DFT results

HSE predicts that Tl2ZrBr6 (R-3) has a computed band gap of 3.56 eV.
r²SCAN predicts that CdZn4O5 (I4/mmm) has a crystal density of 6.09 g/cm3, a formation energy with respect to competing phases of 266 meV atom⁻¹, a cohesive energy per atom of 3.41 eV/atom and a density of states at the Fermi level of 0.04 per eV per atom.
r2SCAN+D3(BJ) predicts that triclinic ScSeCl7 (P1) has a formation enthalpy of -1.28 eV/atom.
optB86b-vdW predicts that orthorhombic PtGe2 (Pnnm) has a magnetic moment per atom of 0.00 μ_B/atom.
r²SCAN predicts that Sc2ZrRh5Si2 (P4/mbm) has an ε″ (interband, 0.5 eV) of 42, an ε″ (interband, 0.75 eV) of 37, an ε″ (interband, 1 eV) of 28, an ε″ (interband, 1.25 eV) of 23, an ε″ (interband, 1.5 eV) of 17 and an ε″ (interband, 2 eV) of 15.
r²SCAN gives cubic MnFe2Si (Fm-3m) a spin moment at the Fe site of 0.89 μ_B and a spin moment at the Mn site of 2.76 μ_B. Experiment gives it an ordered moment of 2.3 μB (L2_1 full Heusler, for Mn, neutron diffraction).
r²SCAN gives tetragonal ordered CaRuSn0.5Si0.5 (P4mm) a Ca 3d partial density of states at the Fermi level per eV per Ca atom of 0.16, a Ru 4d partial density of states at the Fermi level per eV per Ru atom of 0.47, a Sn 5s partial density of states at the Fermi level per eV per Sn atom of 0.005, a Sn 5p partial density of states at the Fermi level per eV per Sn atom of 0.30 and a Si 3p partial density of states at the Fermi level per eV per Si atom of 0.26.
r²SCAN gives hexagonal Nb5Si3B (P6_3/mcm) an average QTAIM atomic volume of Nb of 13.8 Å³, an average QTAIM atomic volume of Si of 17.6 Å³ and an average QTAIM atomic volume of B of 11.1 Å³.
r²SCAN gives tetragonal AuMo2Ta3 (P4/mmm) an average partial charge on tantalum by Bader partitioning of 0.81 e, an average partial charge on molybdenum by Bader partitioning of -0.54 e and an average partial charge on gold by Bader partitioning of -1.34 e.
HSE06 + spin-orbit coupling gives electrons in alpha-PbO2-type ZnF2 a S (900 K, doping 1e+18 cm⁻³) of -533 uV/K, a S (900 K, doping 1e+19 cm⁻³) of -337 uV/K and a S (900 K, doping 1e+20 cm⁻³) of -155 uV/K.
PET-MAD-S 1.6+D3(BJ) (machine-learned potential) predicts that triclinic C6H22Br4N2Sn (P-1) has a volume of 11.3 A^3/atom.
r2SCAN shifted to the HSE06 gap predicts that orthorhombic NaO2 (Pbca) has a refractive index at 589 nm for light polarized along a of 2.60, a n (E ∥ b, λ = 589 nm) of 2.32 and a RI at 589 nm (along c) of 2.68.
r²SCAN predicts that trigonal Nb6Mg3O11 (P-3m1) (evaluated at temperature T = 300 K) has a κ_ph of 18 W/(m K), a lattice thermal conductivity κ_l in the absence of isotopic disorder of 18 W/(m K), a lattice thermal conductivity at a grain size of 100 nm of 8.4 W/(m K), a thermal diffusivity of the lattice of 6.8 mm²/s, a ρc_v of 2.67 MJ/(m³ K) and a heat-capacity-weighted mean anharmonic linewidth relative to frequency (%) of 0.74.
r²SCAN gives tetragonal AgNi2CoN (P4/mmm) a hull distance of 61 meV atom⁻¹, a cohesive energy per atom of 4.29 eV/atom and a crystal density of 8.94 g/cm3.
r²SCAN gives orthorhombic Zn3Sr4Si (Pmm2) a bare intraband plasma frequency ħω_p of 2.69 eV, a lowest of the three principal unscreened plasma energies of 1.29 eV, a first (lowest) plasmon energy of 10.27 eV, a localized surface plasmon resonance quality factor −ε_1/ε_2 at 633 nm of 0.48, a total solar absorptance of an opaque surface of 44 % and a T_vis of a 10 nm film of 48 %.
r²SCAN gives Ti5WC6 (C2/m) a formation enthalpy of -0.87 eV/atom.
r²SCAN predicts that monoclinic TlF5 (Cm) has a r2SCAN band gap before spin-orbit correction of 3.12 eV.
r²SCAN gives rhombohedral CuPd3Ba2 (R-3m) a formation enthalpy of -0.47 eV/atom.
r2SCAN+rVV10 gives a-Si-H-N (21 at.% H and 19 at.% N, balance Si, density 2.312 g/cm³) (remark: a learned potential made the glass) a pressure in the simulation cell of 1.8 GPa.
r2SCAN+U gives BaCoP2O7 (P-1) (at 600 K) a median group velocity v_g of the heat carriers in the most thermally resistive direction of 1.6 km s⁻¹ and a median lifetime of phonons carrying heat along the worst-conducting direction of 3.5 ps.
r2SCAN+U+rVV10 gives tetragonal CuCsCl2F (I4/mmm) an average QTAIM atomic volume of Cs of 34.2 Å³, an average QTAIM atomic volume of Cu of 11.5 Å³, an average QTAIM atomic volume of Cl of 26.5 Å³ and an average QTAIM atomic volume of F of 17.3 Å³.
HSE06 + spin-orbit coupling predicts that electrons in orthorhombic Cu2SrSiSe4 (I222) has a maximum S²σ/τ at 300 K of 2.5 ×10¹⁰ W/(m K² s), a maximum S²σ/τ at 600 K of 12 ×10¹⁰ W/(m K² s) and a maximum S²σ/τ at 900 K of 28 ×10¹⁰ W/(m K² s).
r2SCAN+rVV10 gives triclinic C8H13NO3 (P-1) a nitrogen electric field gradient (V_zz) of -10.8 ×10²¹ V/m², a N quadrupolar asymmetry parameter η_Q of 0.97, a magnitude of C_Q(N) of 5.31 MHz and a highest N NQR frequency of 5.27 MHz.
r²SCAN gives orthorhombic AuPd3Am4 (Pmm2) a magnetic moment per atom of 3.52 μ_B/atom.